DFT results

crystal; observed; theory; volume [Å³ per atom]
B1 ScAs; volume = 20.39 Å³/atom (diffraction); r2SCAN meta-GGA; 20.5